crystal & space group & case & expt. & functional & remark & result \\
\hline
zirconium diarsenide & P4/nmm & - & - & r2SCAN & metallic, and in good metals electrons carry most of the heat & Pugh ratio (K/G) 2.25; compressional wave velocity 5.20 km s⁻¹; S-wave velocity V_S 2.75 km s⁻¹; Debye sound velocity v_D 3.07 km s⁻¹; Θ_D 341 K; minimum lattice thermal conductivity 0.83 W/(m K) \\
BaAg2AlTe4 & I-42m & - & - & r2SCAN+rVV10 & - & Ag 4d orbital occupancy per atom 9.9; occupied Ag 4d band center relative to the Fermi level -4.11 eV; Ba 5p orbital occupancy per atom 6.0; occupied Ba 5p band center relative to the Fermi level -13.17 eV; Al 3p orbital occupancy per atom 1.9; Te 5s orbital occupancy per atom 1.8 \\
TlGa(SeO4)2 & C2/m & - & - & r2SCAN & - & E_form -1.03 eV per atom \\
ordered Hf0.5Zr0.5O2 & Pc & W_{Hf}–V_{O} complex, alloy in an ordered configuration & - & HSE06 & - & E_bind (W_{Hf}^+2 + V_{O}^+2 -> (W_{Hf}–V_{O})^+4, energy cost of separating the pair) 0.18 eV; E_bind (W_{Hf}^+1 + V_{O}^+2 -> (W_{Hf}–V_{O})^+3, energy cost of separating the pair) 0.25 eV; E_bind (W_{Hf}^0 + V_{O}^+2 -> (W_{Hf}–V_{O})^+2, energy cost of separating the pair) 0.44 eV; E_bind (W_{Hf}^0 + V_{O}^+1 -> (W_{Hf}–V_{O})^+1, energy cost of separating the pair) 0.79 eV; E_bind (W_{Hf}^0 + V_{O}^0 -> (W_{Hf}–V_{O})^0, energy cost of separating the pair) 0.87 eV; E_bind (W_{Hf}^-2 + V_{O}^0 -> (W_{Hf}–V_{O})^-2, energy cost of separating the pair) 1.53 eV \\
Co2GeO5 & R32 & - & - & r2SCAN+U & - & volume 11.0 Å3/atom \\
Na5Ca2Fe3(PO4)6 & P1 & - & - & r2SCAN+U & - & E_hull 0.0 meV/atom; ρ 3.37 g/cm^3 \\
Rb2HgZn2Cl6 & P-1 & - & - & r2SCAN+rVV10 & - & magnitude of the Zn quadrupole coupling constant 19.5 MHz; position of the highest-frequency peak in the zinc NQR spectrum 5.36 MHz \\
NdTl & Pm-3m & - & - & r2SCAN & - & ħω_p (intraband, unscreened) 3.55 eV; energy of the lowest-lying plasmon 4.23 eV; width of the transparent window on the high-energy side of the plasmon 0.00 eV; plasmonic quality factor −ε_1/ε_2 at 633 nm 0.22; percentage of solar radiation absorbed by an opaque slab 38 %; luminous transmittance T_lum for a 10 nm thin film 20 % \\
simmonsite Na2LiAlF6(10-2) surface & - & - & - & r2SCAN+rVV10 & - & surface energy per unit area 0.71 J m-2 \\
CrNbS5 & P21/m & calculated at 600 K & - & r2SCAN+rVV10 & - & median mean free path of heat carriers 17 nm; median group speed of heat-conducting phonon modes 2.5 km s⁻¹; τ_median of heat-conducting phonons 6.6 ps \\
Sr2Rh3Cu & R-3m & - & - & r2SCAN & - & main component V_zz of the EFG tensor at Cu -5.66 ×10²¹ V/m²; Cu-site field-gradient asymmetry parameter 0.00; magnitude of the Cu quadrupole coupling constant 30.1 MHz; position of the highest-frequency peak in the copper NQR spectrum 15.0 MHz \\
Sc3Rh2Si4 & C2/m & - & - & r2SCAN & - & absorptive part of the interband relative permittivity at 3 eV 12; absorptive part of the interband relative permittivity at 5 eV 9.3 \\
YRuO3 & Pnma & - & band gap = 0.07 eV (temperature dependence of resistivity) & r2SCANh & - & computed energy band gap 1.38 eV \\
BaCaMn2O5 & P4/mmm & - & - & r2SCAN+U & - & rms vibrational amplitude of barium along a single axis at T = 298 K 0.073 angstrom; rms vibrational amplitude of calcium along a single axis at T = 298 K 0.071 angstrom; rms vibrational amplitude of manganese along a single axis at T = 298 K 0.057 angstrom; rms vibrational amplitude of oxygen along a single axis at T = 298 K 0.079 angstrom \\
ordered Cd0.8Zn0.2O & R3m & negative charge carriers (e⁻) & - & r2SCAN with spin–orbit coupling & The undoped crystal's own electrons and holes change the coefficient by 10 μV/K or more up to 10¹⁸ per cm³ at 300 K, up to 10¹⁹ at 600 K and up to 10¹⁹ at 900 K, and the second set's often at heavier doping and lower temperature too. Those values hang on the gap, and on giving electrons and holes the same relaxation time. r2SCAN usually makes a gap too narrow & absolute Seebeck coefficient S(T = 900 K) at doping level N = 1e+18 cm⁻³ -108 μV K⁻¹; absolute Seebeck coefficient S(T = 900 K) at doping level N = 1e+19 cm⁻³ -111 μV K⁻¹; absolute Seebeck coefficient S(T = 900 K) at doping level N = 1e+20 cm⁻³ -74 μV K⁻¹ \\
Sb2S0.312Se2.688 & Pnma & random solid solution & - & r2SCAN+rVV10 & - & energy of mixing 2.0 meV/atom; regular solution parameter Ω 0.036 eV per shared site; ρ 5.61 g/cm^3; excess volume relative to Vegard's law 0.3 % \\
Ti6PtIn & Pm-3 & - & - & r2SCAN & - & volume 16.9 Å3/atom \\
Pd3Ag5Au2 & P-1 & - & - & r2SCAN & - & nearest-neighbour Ag–Ag distance 2.81 angstrom; shortest Pd–Au distance 2.82 angstrom; shortest Pd–Ag distance 2.83 angstrom \\
PdPtF6 & P21/c & - & - & r2SCAN & - & density of states effective mass for electrons 4.4 m0; CB effective density of states at 300 K 2.3e+20 per cm³; ΔE to next CB (same spin) 0.00 eV; spin splitting between the conduction band edges 0.90 eV; hole effective mass m_h* 3.6 m0; m_h* (DOS) 2.2 m0 \\
Na4TeO5 & P-1 & holes & - & r2SCAN with spin–orbit coupling & The holes are so heavy that they may hop rather than move in bands, which the calculation assumes & absolute Seebeck coefficient S(T = 900 K) at doping level N = 1e+18 cm⁻³ 880 μV K⁻¹; absolute Seebeck coefficient S(T = 900 K) at doping level N = 1e+19 cm⁻³ 682 μV K⁻¹; absolute Seebeck coefficient S(T = 900 K) at doping level N = 1e+20 cm⁻³ 484 μV K⁻¹; absolute Seebeck coefficient S(T = 900 K) at doping level N = 1e+21 cm⁻³ 284 μV K⁻¹ \\
C10H8B2N4F4 & C2/m & - & - & r2SCAN+rVV10 & - & bulk modulus B 16 GPa \\
Ce2O3 & P-3m1 & at 300 K & - & r2SCAN+U & - & κ_lat (a axis) 3.9 W/(m K); κ_L,b 3.9 W/(m K); LTC along the c-axis 3.8 W/(m K) \\
ZrFeCo & Imma & - & - & r2SCAN & - & λ at the reflectance dip 410 nm; R at the reflectance dip 54 % \\
Sr2YCoO6 & I4/mmm & - & - & HSE06 & - & computed min. direct gap 1.84 eV \\